{"formula": "Cu3RuS4", "sg": "I-42m, no. 121", "xc": "DFT (r2SCAN)", "atomic volume [Å^3/atom]": 17.6}
{"formula": "Sn3P4", "sg": "C2/m", "xc": "DFT (r2SCAN)", "atomic volume [Å^3/atom]": 23.0}
{"formula": "Ag2GeTeS2", "sg": "Cmc2_1, no. 36", "xc": "DFT (r2SCAN)", "atomic volume [Å^3/atom]": 25.2}
{"formula": "NbMoRu", "sg": "P4/nmm", "xc": "DFT (r2SCAN)", "atomic volume [Å^3/atom]": 15.9}
{"formula": "HfScIr2", "sg": "P4_2/mmc, no. 131", "case": "+1.2% uniaxial strain along [100]", "xc": "DFT (PBEsol)", "atomic volume [Å^3/atom]": 16.6}
{"formula": "Zn2MnFe3O8", "sg": "C2/m, no. 12", "xc": "r2SCAN+U", "atomic volume [Å^3/atom]": 10.8}
{"formula": "Hf2TiNbN4", "sg": "R3m, no. 160", "xc": "DFT (PBEsol)", "atomic volume [Å^3/atom]": 10.7}
{"formula": "InBr3", "sg": "C2/m", "xc": "r2SCAN+rVV10", "atomic volume [Å^3/atom]": 30.9, "lab value": "volume 30.33 Å³/atom (diffraction)"}
{"formula": "MgSc2SiN4", "sg": "I-42m, no. 121", "xc": "DFT-LDA", "atomic volume [Å^3/atom]": 12.2}
{"formula": "Ca3GaAs3", "sg": "Pnma, no. 62", "xc": "r2SCANh", "atomic volume [Å^3/atom]": 24.5}
{"formula": "Ba5As2OSe", "sg": "P4/mmm, no. 123", "xc": "SevenNet-0 (machine-learned potential)", "atomic volume [Å^3/atom]": 35.9}
{"formula": "cubic Laves phase ZrMo2", "xc": "PBEsol, at 300 K with vibrations, on the crystal relaxed again in that", "atomic volume [Å^3/atom]": 17.9, "lab value": "volume 18.15 Å³/atom (diffraction)"}
{"formula": "AgBO2", "sg": "I-42d", "xc": "DFT (r2SCAN)", "atomic volume [Å^3/atom]": 9.2}
{"formula": "Rb2AsSnH", "sg": "P2_1/m, no. 11", "xc": "DFT-LDA", "atomic volume [Å^3/atom]": 29.4}
{"formula": "Ba4CaHf3O12", "sg": "Im-3m, no. 229", "xc": "DFT (r2SCAN)", "atomic volume [Å^3/atom]": 15.2}
{"formula": "CsGaSe2", "sg": "C2, no. 5", "xc": "DFT (r2SCAN)", "atomic volume [Å^3/atom]": 39.2}